Calculated properties

Crystal & Space group & System & Theory & Remark & Result & experiment \\
\hline
Ag2Sc2ZrS6 & P-31m & electrons & r2SCAN+SOC & The undoped crystal's own electrons and holes change the coefficient by 10 μV/K or more up to 10¹⁸ per cm³ at 900 K, and the second set's often at heavier doping and lower temperature too. Those values hang on the gap, and on giving electrons and holes the same relaxation time. r2SCAN usually makes a gap too narrow. HSE06 gives these bands a gap of 1.69 eV & thermopower S with 1e+18 carriers/cm³ at 900 K -568 μV/K; thermopower S with 1e+19 carriers/cm³ at 900 K -508 μV/K; thermopower S with 1e+20 carriers/cm³ at 900 K -314 μV/K; thermopower S with 1e+21 carriers/cm³ at 900 K -139 μV/K & - \\
Zr3Ti3Zn2Si & P-62m & - & r2SCAN+SOC & - & calculated bandgap 0.00 eV & - \\
InO2H & Pnnm, #58 & - & DFT-HSE06 & - & calculated minimum direct band gap 3.68 eV; calculated E_gap with SO coupling 3.68 eV & InO2H (Pmn21): optical gap = 3.7 eV (at an unstated temperature, by diffuse reflectance, on a powder) \\
CrAlS3 & Cmc2_1, #36 & - & rVV10 & - & net magnetic moment μ 0.60 μB/atom & - \\
La2CuGaSe5 & Cmc21 & Se vacancy, site 4a at 0 0.31 0.34 & DFT-HSE06 & - & (+2/0) charge transition level above the VBM 0.92 eV; (+2/0) charge transition level below the CBM 0.48 eV & - \\
RhF3 & R-3c, #167 & at 600 K & DFT-r2SCAN & - & median free path ℓ of the phonons that carry heat 28 nm; median vg of heat-carrying phonons 3.6 km/s; median τph (heat carriers) 6.9 ps & - \\
Sr3Cu4Zn4 & C2/m, #12 & - & DFT-r2SCAN & - & formation enthalpy -0.13 eV atom⁻¹ & - \\
Y2NiGa12 & P4/nbm, #125 & - & DFT-r2SCAN & - & orbital-resolved DOS at EF for Y 4d (eV⁻¹ per Y atom) 0.35; orbital-resolved DOS at EF for Ni 3d (eV⁻¹ per Ni atom) 0.27; orbital-resolved DOS at EF for Ga 4s (eV⁻¹ per Ga atom) 0.052; orbital-resolved DOS at EF for Ga 4p (eV⁻¹ per Ga atom) 0.15 & - \\
ScMg5Ag4 & P4/mmm, #123 & - & DFT-r2SCAN & - & Sc magnetic moment 0.35 μ_B & - \\
RbAgCdTe2 & I-4m2 & - & r2SCAN+rVV10 shifted to the HSE06 gap & - & calculated absorption onset energy minus bandgap 0.16 eV; direct optical absorption onset E_onset at 10 μm⁻¹ 3.18 eV; direct absorption coefficient at 589 nm 3.0 per μm; maximum theoretical PV efficiency for a 0.5-micrometer-thick absorber (direct absorption only) 22.8 % & - \\
Ti2NbB4 & Immm, #71 & - & PET-MAD-S 1.6 (machine-learned potential) & without LO-TO splitting & highest phonon wavenumber at q = 0 (without LO–TO splitting) 755 1/cm & - \\
C12H7BrN2O2S & P-1, #2 & - & r2SCAN+rVV10 & - & formation enthalpy -0.10 eV atom⁻¹ & - \\